At the r2SCAN level, Ti3Cu2Zn3 (Immm, orthorhombic) shows an energy of formation of -0.2 eV per atom.
At the r2SCAN level, a dilute P solute in NbN (Fm-3m, cubic) (remark: it replaces N; with a chemical potential of -1.78 eV for the replaced atom) shows a heat of solution from its element of 1.04 eV.
At the r2SCAN level, Ca3Pt9GeB2 (P-3m1, trigonal) shows a plasma frequency of 3.56 eV, a rms Fermi velocity of 5.69 ×10⁵ m/s, a resistivity times mean free path of 23.8 ×10⁻¹⁶ Ω m², a lowest plasma frequency of 3.45 eV, a highest plasma frequency of 3.77 eV and a resistivity times mean free path along best axis of 22.9 ×10⁻¹⁶ Ω m².
At the HISS level, HfTi2MoN4(11-20) surface (P-3m1, trigonal) (5.9 Å thick film) (remark: doubtful: it includes the strain energy of another functional's geometry) shows a surface energy of 2.1 J/m².
At the r2SCAN level, BaSrInSbO6 (F-43m) shows a volume of 14 Å³ per atom.
At the r2SCAN+rVV10 level, C19H15BINO2 (P-1) shows a nearest neighbours (H–O) of 0.99 Å, a nearest neighbours (C–H) of 1.08 Å, a nearest neighbours (C–N) of 1.34 Å, a nearest neighbours (B–O) of 1.36 Å, a nearest neighbours (C–C) of 1.37 Å and a nearest neighbours (C–I) of 2.11 Å.
At the r2SCAN level, alpha-CeC2 shows a resistivity times mean free path along worst axis of 26.7 ×10⁻¹⁶ Ω m².
At the r2SCAN+U level, CuCrAsO6 (P42nm, tetragonal) shows a field gradient Vzz (Cu) of 0.20 ×10²¹ V/m², a field gradient's asymmetry (Cu) of 0.63, a quadrupole coupling size (Cu) of 1.08 MHz, a highest NQR line (Cu) of 0.576 MHz, a field gradient Vzz (Cr) of -8.48 ×10²¹ V/m² and a field gradient's asymmetry (Cr) of 0.15.
According to r2SCAN, Y2Ga2Ge (C2/m, monoclinic) has a mean Bader charge (Y) of 1.57 e, a mean Bader charge (Ga) of -0.94 e and a mean Bader charge (Ge) of -1.27 e.
According to r2SCAN+U, Ni3OF5 (Pmn21) has a distance to the next valence band of its spin of 0.05 eV.
According to r2SCAN shifted to the HSE06 gap with spin–orbit coupling, PbZnBr4 (I41/amd) has a refractive index at long wavelengths of 2.12, an electronic permittivity of 4.48, a refractive index at 589 nm of 2.24, a birefringence at long wavelengths of 0.002, a birefringence at 589 nm of 0.018 and a Abbe number of 11.
According to PBE+D3, TiOBr (Pmmn, orthorhombic) has a volume of 18 Å³ per atom. As measured, it has a volume of 18.77 Å³/atom (diffraction).